Simulation summary

- C₁₆H₁₉CrS₂ [No. 2]: r²SCAN+rVV10 mean electron mass 8.10 electron masses
- MgCdHg2S4 [R3m]: DFT-PBEsol (remark: doubtful: the gap is so narrow that the bands may be inverted) mean electron mass 0.05 electron masses
- CoSb₂F₁₂ (cobalt(II) hexafluoroantimonate) [No. 2]: r²SCAN+U+rVV10 mean electron mass 0.77 electron masses
- Rb2Mg2InBr7 [I4/mmm]: r²SCAN+rVV10 mean electron mass 0.49 electron masses
- NaTl₂Ni₂F₇ [No. 139]: r²SCAN+U mean electron mass 0.83 electron masses
- Bi₂ZnO₄ [No. 135]: DFT-r2SCAN mean electron mass 1.80 electron masses
- MgCdZn₂Se₄ [No. 38]: DFT (LDA) mean electron mass 0.10 electron masses
- PbSrTi2O6 [P4/mmm], at 2 GPa: optB88-vdW mean electron mass 0.62 electron masses
- BiNbO₄ (bismuth niobate) [No. 36], uniaxial [100] strain of -1%: DFT-PBEsol (remark: doubtful) mean electron mass 0.77 electron masses
- ordered In₀.₅Ga₀.₅P [No. 156]: DFT-PBEsol mean electron mass 0.16 electron masses [lab value: In0.5Ga0.5P (alloy, F-43m): electron mass 0.092 m_e (film, optically detected cyclotron resonance)]
- C₇H₄N₃OTl [No. 2]: r²SCAN+rVV10 mean electron mass 2.60 electron masses
- Ga₃AlPAs₃ [No. 156], (101̄0) plane strained biaxially by +2%: DFT-PBEsol mean electron mass 0.05 electron masses